YRh$_{2}$B in Cmcm, No. 63 was studied in DFT (r2SCAN), where its mean Bader basin volume (Y) equals 14.1 Å³, its mean Bader basin volume (Rh) equals 19.3 Å³ and its mean Bader basin volume (B) equals 8.1 Å³.
Within r2SCAN+rVV10, CsPb$_{3}$Cl$_{7}$ in C2/m, No. 12 is found to have a field gradient Vzz (Cs) of -9.48 ×10²¹ V/m², a field gradient's asymmetry (Cs) of 0.26, a quadrupole coupling size (Cs) of 0.786 MHz and a highest NQR line (Cs) of 0.167 MHz.
MgCo$_{2}$F$_{6}$ in P$\bar{3}$1m, No. 162 was studied in DFT-PBEsol, where its density equals 4.308 g/cm³, its mean distance to the nearest neighbour equals 2.008 Å, its lattice constant a equals 4.933 Å, its lattice constant c equals 4.686 Å and its mean distance from the Co site to its 6 nearest neighbours equals 2.025 Å.
BaRhZn$_{2}$ in R3m, No. 160 was studied in DFT (r2SCAN), where its electrons per atom (filled shells, Ba 5p) equals 6.0, its band centre from the Fermi level (filled shells, Ba 5p) equals -13.95 eV, its electrons per atom (filled shells, Rh 4d) equals 9.0, its band centre from the Fermi level (filled shells, Rh 4d) equals -1.95 eV, its electrons per atom (filled shells, Zn 3d) equals 10 and its band centre from the Fermi level (filled shells, Zn 3d) equals -7.33 eV.
Within r2SCAN+rVV10, Ba3In2Sb4 in Pnnm is found to have a bulk modulus of 33 GPa.
BiScS$_{3}$ in P2$_{1}$/m, No. 11 was studied in r2SCAN+rVV10, where its elastic constant (C11) equals 70.8 GPa, its elastic constant (C12) equals 29.8 GPa, its elastic constant (C13) equals 28.3 GPa, its elastic constant (C22) equals 104 GPa, its elastic constant (C23) equals 25.2 GPa and its elastic constant (C33) equals 74.7 GPa.
Within DFT (r2SCAN), Zr$_{3}$Fe$_{8}$Ir in R3m, No. 160 is found to have a bulk modulus of 158 GPa.
Experimentally, Cd0.75Hg0.25Te (alloy, F-43m) has an optical gap of 1.03 eV (film, electrodeposited, annealed at 300 C, optical absorption). Cd$_{3}$HgTe$_{4}$ in Fmm2, No. 42 (uniaxially strained by +1.5% along [110]) was studied in evGW0@r2SCAN, where its calculated smallest direct gap equals 1.050 eV.
Within DD-RSH-CAM, substitutional Nb on the Hf site in CaHfTi$_{2}$O$_{7}$ in P$\bar{1}$, No. 2 (2i Wyckoff site with reduced coordinates (0.5, 0.76, 0.97)) (remark: further charges may be stable) is found to have a transition level above valence band (+1/0) of 4.11 eV.
When SnGeS3 (P21/c) is measured, the volume is 24.47 Å³/atom (diffraction). SnGeS3 in P21/c was studied in BEEF-vdW, where its volume equals 28.4 Å³/atom.
119Sn Mössbauer spectroscopy of CsK$_{2}$Sn$_{2}$Cl$_{7}$ in Imm2, No. 44 was studied in r2SCAN+rVV10, where its isomer shift against CaSnO3 or SnO2 (Sn) equals 3.85 mm/s, its quadrupole splitting (Sn) equals 1.07 mm/s, its field gradient Vzz (Sn) equals -12.5 ×10²¹ V/m² and its field gradient's asymmetry (Sn) equals 0.46.
Cs$_{2}$NaAsBr$_{2}$Cl$_{4}$ in I4/mmm, No. 139 was studied in DFT-PBEsol, where its formation energy equals -1.48 eV/atom.
The (010) surface of Y10Ga2TeS7 in Pm was studied in DFT-PBEsol, where its surface energy equals 0.69 J/m2.
Within r2SCAN with HSE06 band edges, AuGa$_{2}$ in contact with Cd$_{2}$SeTe(110) (remark: this method failed a lab check: a barrier's change between two contacts on one III–V crystal; this method failed a lab check: a barrier's change between two nitrides or other such compounds on Si or Ge) is found to have an electron barrier of 0.02 eV and a hole barrier of 1.08 eV.
Within r2SCAN (on a learned potential's structures, which DFT didn't relax again where its forces were small, with any size correction from that potential's own relaxations), Sr$_{3}$V$_{5}$O$_{12}$ in Ia$\bar{3}$d, No. 230 is found to have a migration barrier for O by vacancies in all three directions of 1.14 eV.
AgCrSnS$_{4}$ in Imma, No. 74 was studied in DFT (r2SCAN), where its electron density of states mass equals 0.37 m_e, its effective density of conduction states at 300 K equals 5.5e+18 per cm³, its distance to the next conduction band of its spin equals 0.11 eV, its hole mass equals 1.3 m_e, its hole density of states mass equals 3.0 m_e and its effective density of valence states at 300 K equals 1.3e+20 per cm³.
Within DFT (r2SCAN), amorphous Co–Ni–Zr (54 at.% Co, 35 at.% Ni and 11 at.% Zr) (remark: a learned potential made the glass) is found to have a density of 8.606 g/cm³, a mean coordination of 12.3, a mean bond length of 2.563 Å and a formation energy of -0.0231 eV/atom.
RbNa2UBr6 in R3, no. 146 was studied in r2SCAN+U, where its magnetisation equals 0.099 T.
Co on Sn's site in SnS2 in Fd-3m (in the growth that favours it most) was studied in r2SCAN with HSE06 band edges (remark: further charges may be stable), where its formation energy with Fermi level in mid gap equals 0.98 eV.
Ti$_{8}$C$_{3}$N$_{4}$ in C2/m, No. 12 was studied in DFT (r2SCAN), where its mean Bader charge (Ti) equals 1.65 e, its mean Bader charge (C) equals -1.99 e and its mean Bader charge (N) equals -1.82 e.
CsKBe$_{2}$Br$_{6}$ in Cm, No. 8 (+1.5% biaxial strain parallel to (100)) was studied in MN12-SX, where its calculated band gap equals 4.69 eV.
CaMnZnP$_{2}$ in P2/m, No. 10 was studied in DFT (r2SCAN), where its volume equals 19.2 Å³/atom.
Within r2SCAN+rVV10, RbMgAlCl6 in P-31c is found to have a formation energy of -2.09 eV/atom.
Within DFT (r2SCAN), the (10-1) surface of Al2GeO5 in C2/c is found to have a surface energy of 1.48 J/m2.
Within PET-OMat-S (machine-learned potential), ZrZnCu$_{4}$ in F$\bar{4}$3m, No. 216 is found to have a lowest optical phonon at the zone centre (negative if imaginary) of 93.48 cm⁻¹.
HfTi$_{3}$S$_{8}$ in C2/m, No. 12 was studied in MACE-MPA-0 (machine-learned potential) (remark: doubtful: it relaxed to a cell whose proportions differ from the given one's by over 8%; without LO-TO splitting), where its highest zone-center phonon frequency equals 373 cm-1.
MoSi2-type Ti$_{2}$Pd in I4/mmm, No. 139 (+1.5% biaxial strain parallel to (110)) was studied in PET-MAD-S 1.6 (machine-learned potential) (remark: without LO-TO splitting), where its highest zone-center phonon frequency equals 306 cm-1.
Within hybrid DFT (HSE06), substitutional Se on the Ta site in amorphous TaO (atomic ratio Ta:O = 28.6:71.4) (remark: this method missed its lab check; a learned potential made the glass) is found to have a standard deviation over sites of the vertical level above valence band (charge 0 to +1) of 0.46 eV, a standard deviation over sites of the vertical level above valence band (charge 0 to -1) of 0.41 eV and a standard deviation over sites of the vertical level above valence band (charge -1 to 0) of 0.19 eV.
Within DFT (r2SCAN), the CuPtF$_{6}$(01$\bar{1}$) surface in P$\bar{1}$, No. 2 (terminated by a half-occupied layer of F over a half-occupied layer of F and 2 F) is found to have an outer atoms move out from slab middle (F) of 0.01 Å.
rhombohedral silver antimony telluride was studied in r2SCAN+SOC (remark: The undoped crystal's own electrons and holes change the coefficient by 10 μV/K or more up to 10²¹ per cm³ at 300 K, up to 10²¹ at 600 K and up to 10²¹ at 900 K, and the second set's often at heavier doping and lower temperature too. Those values hang on the overlap, and on giving electrons and holes the same relaxation time. r2SCAN can close a real gap. HSE06 gives these bands no gap), where its undoped carriers of each sign (300 K) equals 5e+20 per cm³, its undoped carriers of each sign (600 K) equals 5.6e+20 per cm³ and its undoped carriers of each sign (900 K) equals 6.4e+20 per cm³.
Within DFT (r2SCAN), double perovskite LiNd$_{2}$IrO$_{6}$ is found to have a formation energy of -2.53 eV/atom.
Measurements on TaS2 (P63/mmc) find a density of 6.86 g/cm³ (hexagonal). 2H-TaS2 in P63/mmc was studied in r2SCAN+rVV10, where its density equals 6.96 g/cm³ and its states at Fermi level equals 0.565 per eV per atom.